Simulation summary

formula  space group  system  theory  result  experiment
δ′-niobium nitride  P63/mmc  (0001)-plane biaxial strain: +1.2%  PBEsol  cell volume per atom 10.6 A^3/atom  unstrained NbN (P63/mmc): volume 10.55 Å³/atom (diffraction)
KNiCrF6  F-43m  start: HSE06  DFT (HSE06)  Eg (HSE06 starting point for G₀W₀) 5.32 eV  -